With vdW-DF-C09, we obtain for NaIH6 in R-3m (remark: without LO-TO splitting) a top zone-centre optical mode of 1533 cm-1.
With r²SCAN, we obtain for InAl7As5Bi3 in R3m (on the lattice of InAl7As5Sb3) (remark: without LO-TO splitting) a top zone-centre optical mode of 386 cm-1.
Calculations on HfZr3Co4Pt4In4 in P-43m with MACE-MPA-0 (machine-learned potential) (remark: without LO-TO splitting) yield a top zone-centre optical mode of 187 cm-1.
Calculations on orthorhombic CoAuIn in Imma, orthorhombic with PET-OMat-S (machine-learned potential) (remark: without LO-TO splitting) yield a top zone-centre optical mode of 245 cm-1.
With PBEsol, we obtain for rhombohedral CdAlSbSe in R3m, rhombohedral (-1% equibiaxial strain in (0001)) (remark: without LO-TO splitting) a top zone-centre optical mode of 340 cm-1.
Calculations on orthorhombic BaSrSnSe4 in Ama2, orthorhombic with r2SCAN+rVV10 (remark: has imaginary modes; without LO-TO splitting) yield a top zone-centre optical mode of 247 cm-1.
Calculations on GeSi4C5 in I-4m2 with r²SCAN (remark: without LO-TO splitting) yield a top zone-centre optical mode of 931 cm-1.
With r²SCAN, we obtain for monoclinic ScNbO4 (scandium niobate) in C2/c, monoclinic (constrained to the LuNbO4 lattice) (remark: without LO-TO splitting) a top zone-centre optical mode of 777 cm-1.
Calculations on tetragonal WIr2Co in I4/mmm, tetragonal with MACE-MPA-0 (machine-learned potential) (remark: without LO-TO splitting) yield a top zone-centre optical mode of 189 cm-1.
With r²SCAN, we obtain for tetragonal Ga6P2As3Sb in P-4m2, tetragonal ((001) biaxial strain, ε∥ = +3%, ε⊥ = 0) (remark: without LO-TO splitting) a top zone-centre optical mode of 336 cm-1.
Calculations on orthorhombic Sr2CuRhO5 in Cmc21, orthorhombic with r²SCAN (remark: without LO-TO splitting) yield a top zone-centre optical mode of 706 cm-1.
With r²SCAN, we obtain for rhombohedral Cu3NbSe3S in R3m, rhombohedral (remark: without LO-TO splitting) a top zone-centre optical mode of 416 cm-1.
With PET-OMat-S (machine-learned potential), we obtain for monoclinic Pd5Ag2 in C2/c, monoclinic (remark: without LO-TO splitting) a top zone-centre optical mode of 196 cm-1.
Calculations on Sr2TlIO6 in R3 with r2SCAN+D3(BJ) (remark: without LO-TO splitting) yield a top zone-centre optical mode of 676 cm-1.
Calculations on rhombohedral MgCdZn5Te7 in R3m, rhombohedral with MACE-MPA-0 (machine-learned potential) (remark: without LO-TO splitting) yield a top zone-centre optical mode of 254 cm-1.
With r2SCAN+rVV10, we obtain for GeP in R-3m (remark: without LO-TO splitting) a top zone-centre optical mode of 379 cm-1. In the lab, GeP (C2/m) shows a highest zone-centre phonon of 375 cm⁻¹ (single crystal, polarised Raman).